DFT results

[r²SCAN+rVV10] R-3m Ba2NF(0001) on P-3m1 ZrSe2(0001): work of separation = 0.58 J/m², shortest distance across = 3.07 Å
[r2SCAN meta-GGA] In3GaS3Se3 (R3), -3% biaxial strain in the (0001) plane: lowest optical phonon at the zone centre (negative if imaginary) = 50.32 cm⁻¹
[r²SCAN+rVV10] CsZnPuCl6 (P312): nearest neighbours (Zn–Cl) = 2.47 Å, nearest neighbours (Pu–Cl) = 2.72 Å, nearest neighbours (Cs–Cl) = 3.43 Å
[N12] lead tin telluride Pb5SnTe6 (C2/m), ε_biax = +0.75% in the (100) plane: volume = 34.0 Å³ per atom
[r2SCAN meta-GGA] Mg-Cu compound MgCu3 (Pm-3m): unscreened plasma energy of free electrons = 8.85 eV, lowest plasmon = 9.86 eV, plasmonic quality −ε1/ε2 at 633 nm = 3.6, sunlight absorbed by an opaque piece = 19 %, daylight through a 10 nm film = 52 %, mean interband ε2 from 800 to 2500 nm = 5.0
[r2SCAN meta-GGA] Dy3BeCrS7 (P63): mean phonon frequency (Dy) = 101 cm-1, mean phonon frequency (Be) = 480 cm-1, mean phonon frequency (Cr) = 232 cm-1, mean phonon frequency (S) = 250 cm-1
[r2SCAN meta-GGA] cubic BAs (F-43m) (remark: without LO-TO splitting): highest zone-center phonon = 698 cm⁻¹; vs lab value: highest zone-centre phonon 698 cm⁻¹ (zinc blende, single crystal, 294 K, Raman spectroscopy)
[r²SCAN with HSE06 band edges] huntite-type YAl3B4O12, beryllium-for-boron substitution (BeB), 9e site at (0.56, 0, 0.5), most favorable growth conditions for the defect (remark: further charges may be stable): formation energy with Fermi level at valence band top (charge 0) = 2.35 eV, formation energy with Fermi level at valence band top (charge -1) = 4.08 eV
[DFT (PBEsol)] Y2CuO2 (I4/mmm), on the lattice of Y2AuO2 (remark: without LO-TO splitting): highest zone-center phonon = 535 cm⁻¹
[r2SCAN meta-GGA] calcium niobium nitride Ca5NbN5 (Cm): bulk over shear modulus = 2.20, longitudinal sound speed = 6.66 km/s, transverse sound speed = 3.54 km/s, mean sound speed = 3.96 km/s, Debye temperature = 465 K, minimum lattice thermal conductivity = 1.2 W/(m K)
[r2SCAN meta-GGA] CdNa2OTe (P4/mmm): field gradient Vzz (O) = 12.1 ×10²¹ V/m², field gradient's asymmetry (O) = 0.00, quadrupole coupling size (O) = 7.51 MHz, highest NQR line (O) = 2.25 MHz, field gradient Vzz (Te) = -27.2 ×10²¹ V/m², field gradient's asymmetry (Te) = 0.00
[r2SCAN meta-GGA] Ca2ZnPN (P21/m): highest polar longitudinal frequency = 676 cm-1